First-principles data

## Fe2CoZn [P4/mmm]
r2SCAN results
energy above the hull (EAH): 88 meV/atom
cohesion energy: 3.93 eV per atom
electronic density of states at the Fermi level N(E_F): 0.42 per eV per atom
unrenormalized Sommerfeld coefficient γ_0: 4.00 mJ/(mol K²)
calculated density: 8.27 g/cm³

## OsNbB [#55]
r2SCAN results
energy above the hull (EAH): 0.0 meV/atom
cohesion energy: 7.51 eV per atom
electronic density of states at the Fermi level N(E_F): 0.33 per eV per atom
unrenormalized Sommerfeld coefficient γ_0: 2.34 mJ/(mol K²)
calculated density: 13.25 g/cm³
formation energy per atom including spin-orbit coupling: -0.581 eV per atom

## GaRh3CaGe [#187]
PBEsol+DMFT results
electronic specific-heat coefficient γ: 6.804 mJ/(mol K²)

## MoWZr [#74]
r2SCAN results
energy above the hull (EAH): 4 meV/atom
cohesion energy: 6.56 eV per atom
electronic density of states at the Fermi level N(E_F): 0.46 per eV per atom
unrenormalized Sommerfeld coefficient γ_0: 3.24 mJ/(mol K²)
calculated density: 11.17 g/cm³
formation energy per atom including spin-orbit coupling: -0.120 eV per atom

## Ca3NF3 [#221]
a learned potential, harmonic, at constant volume, without any electrons' part, on a structure that the potential relaxed and DFT didn't results
lattice specific heat C_v at 298 K (harmonic phonons, ML potential): 151.2 J/(mol K)

## Ir3VHf2 [#166]
r2SCAN results
energy above the hull (EAH): 37 meV/atom
cohesion energy: 7.33 eV per atom
electronic density of states at the Fermi level N(E_F): 0.78 per eV per atom
unrenormalized Sommerfeld coefficient γ_0: 11.04 mJ/(mol K²)
calculated density: 16.71 g/cm³
formation energy per atom including spin-orbit coupling: -0.882 eV per atom

## Y8P3NSe3 [#166]
r2SCAN results
energy above the hull (EAH): 103 meV/atom
cohesion energy: 5.50 eV per atom
electronic density of states at the Fermi level N(E_F): 0.50 per eV per atom
unrenormalized Sommerfeld coefficient γ_0: 17.7 mJ/(mol K²)
calculated density: 4.93 g/cm³

## AlSiCN [#156]
PET-OMAD-S (machine-learned potential) results
entropy at 298.15 K: 39.512 J/(mol K)

## Y4PdGe3 [Pmm2]
r2SCAN results
energy above the hull (EAH): 70 meV/atom
cohesion energy: 4.98 eV per atom
electronic density of states at the Fermi level N(E_F): 0.64 per eV per atom
unrenormalized Sommerfeld coefficient γ_0: 12.16 mJ/(mol K²)
calculated density: 6.15 g/cm³

## Cs3KCa2F9 [P-3m1]
r2SCAN results
energy above the hull (EAH): 60 meV/atom
cohesion energy: 4.23 eV per atom
electronic density of states at the Fermi level N(E_F): 0.99 per eV per atom
unrenormalized Sommerfeld coefficient γ_0: 35.1 mJ/(mol K²)
calculated density: 3.77 g/cm³

## Hf2Co6C [Fm-3m]
PBEsol+DMFT results
electronic specific-heat coefficient γ: 38.664 mJ/(mol K²)

## Al5Ba5Si [#187]
r2SCAN results
energy above the hull (EAH): 14 meV/atom
cohesion energy: 3.31 eV per atom
electronic density of states at the Fermi level N(E_F): 0.30 per eV per atom
unrenormalized Sommerfeld coefficient γ_0: 7.8 mJ/(mol K²)
calculated density: 4.09 g/cm³

## TiMnP [Pnma]
r2SCAN results
energy above the hull (EAH): 0.0 meV/atom
cohesion energy: 4.83 eV per atom
electronic density of states at the Fermi level N(E_F): 0.21 per eV per atom
unrenormalized Sommerfeld coefficient γ_0: 1.50 mJ/(mol K²)
calculated density: 5.73 g/cm³

## CrNb7 [#139]
PBEsol+DMFT results
electronic specific-heat coefficient γ: 29.128 mJ/(mol K²)

## WMo2TaO8 [P2/m]
PBEsol+DMFT results
electronic specific-heat coefficient γ: 22.74 mJ/(mol K²)

## Co2MgY3 [#123]
r2SCAN results
energy above the hull (EAH): 0.0 meV/atom
cohesion energy: 4.05 eV per atom
electronic density of states at the Fermi level N(E_F): 0.44 per eV per atom
unrenormalized Sommerfeld coefficient γ_0: 6.24 mJ/(mol K²)
calculated density: 5.03 g/cm³

## NASICON-type TlTi2P3O12
r2SCAN results
heat capacity at constant volume (50 K): 56 J/(mol K)
heat capacity at constant volume (100 K): 126 J/(mol K)
heat capacity at constant volume (200 K): 232 J/(mol K)
heat capacity at constant volume (298 K): 297 J/(mol K)
heat capacity at constant volume (600 K): 389 J/(mol K)
heat capacity at constant volume (1000 K): 425 J/(mol K)

## Al2CuRu [#65]
PBEsol+DMFT results
electronic specific-heat coefficient γ: 3.696 mJ/(mol K²)

## Rh2TaB4 [#71]
PBEsol+DMFT results
electronic specific-heat coefficient γ: 3.997 mJ/(mol K²)

## MgV2O4 [Cm]
r²SCAN+U results
vibrational contribution to the entropy at 50 K: 2.8 J/(mol K)
vibrational contribution to the entropy at 100 K: 16.8 J/(mol K)
vibrational contribution to the entropy at 200 K: 63.0 J/(mol K)
vibrational contribution to the entropy at 298 K: 107.8 J/(mol K)
vibrational contribution to the entropy at 600 K: 211.4 J/(mol K)
vibrational contribution to the entropy at 1000 K: 296.1 J/(mol K)

## BaLaAgS3 [Pnma]
r²SCAN+rVV10 results
heat capacity at constant volume (50 K): 53.4 J/(mol K)
heat capacity at constant volume (100 K): 100.2 J/(mol K)
heat capacity at constant volume (200 K): 132.6 J/(mol K)
heat capacity at constant volume (298 K): 141.6 J/(mol K)
heat capacity at constant volume (600 K): 147.6 J/(mol K)
heat capacity at constant volume (1000 K): 148.8 J/(mol K)

## MoP [#187], under biaxial strain of -3% in the (11-20) plane
PBEsol+DMFT results
electronic specific-heat coefficient γ: 2.150 mJ/(mol K²)
measured: MoP (P-6m2): Sommerfeld coefficient 2.38 mJ/(mol K²) (from the heat capacity, on a single crystal)

## Y10Os2Br15 [P-1]
r²SCAN+rVV10 results
energy above the hull (EAH): 5 meV/atom
cohesion energy: 4.77 eV per atom
electronic density of states at the Fermi level N(E_F): 0.11 per eV per atom
unrenormalized Sommerfeld coefficient γ_0: 7.0 mJ/(mol K²)
calculated density: 5.03 g/cm³
formation energy per atom including spin-orbit coupling: -1.699 eV per atom

## NbPt3 [P21/m], -3.6% biaxial strain in the (010) plane
PBEsol+DMFT results
electronic specific-heat coefficient γ: 4.536 mJ/(mol K²)